Calculated properties

TlLuS2 in R-3m by r2SCAN+rVV10 → density 7.45 g/cm³
tetragonal Mn₂ZnAs₂ in P4₂/nmc by r2SCAN+rVV10 → density 5.45 g/cm³, energy above competing phases 31 meV/atom, cohesive energy 3.28 eV/atom
trigonal TiMnCo₃Sn in P3m1 by r²SCAN → density 8.33 g/cm³, cohesive energy 4.52 eV/atom, states at Fermi level 0.27 per eV per atom
tetragonal YCr₄P₂ in P4₂/mnm by r²SCAN → density 5.56 g/cm³, energy above competing phases 97 meV/atom, cohesive energy 4.16 eV/atom, states at Fermi level 0.32 per eV per atom
tetragonal RbAlGe₃O₈ in P4₂/m by r2SCAN+rVV10 → density 5.57 g/cm³, energy above competing phases -21 meV/atom, cohesive energy 5.29 eV/atom
monoclinic strontium metaphosphate (SrP₂O₆) in P2₁/c by r2SCAN+rVV10 → density 3.24 g/cm³, energy above competing phases 52 meV/atom, cohesive energy 5.63 eV/atom; vs expt.: SrP2O6 (amorphous): density = 3.2 g/cm³
FeB-type titanium monoboride by PBEsol → density 4.683 g/cm³, mean distance to the nearest neighbour 2.070 Å, lattice constant a 6.061 Å, lattice constant b 3.034 Å, lattice constant c 4.526 Å, mean distance from the B site to its 9 nearest neighbours 2.243 Å; vs expt.: density = 4.5 g/cm³, a = 6.12, b = 3.06, c = 4.56 Å (diffraction, on the paper's own axes)
tetragonal CeOsPN in P4/nmm by r²SCAN → density 9.46 g/cm³, energy above competing phases -17 meV/atom, cohesive energy 6.23 eV/atom, states at Fermi level 0.25 per eV per atom
tetragonal CeTeCl in P4/nmm by r2SCAN+rVV10 → density 6.07 g/cm³, energy above competing phases -30 meV/atom, cohesive energy 4.94 eV/atom
orthorhombic Pt₅Ga₂Si in Pbam by PBE → density 15.56 g/cm³, energy above competing phases 75 meV/atom, cohesive energy 5.25 eV/atom, states at Fermi level 0.38 per eV per atom
hexagonal rhodium monoboride, spin-restricted by r²SCAN → density 9.02 g/cm³, cohesive energy 6.02 eV/atom, states at Fermi level 0.399 per eV per atom
trigonal LuMn₂C₂ in P3̄m1 by r²SCAN → density 9.08 g/cm³, energy above competing phases 26 meV/atom, cohesive energy 5.48 eV/atom, states at Fermi level 0.47 per eV per atom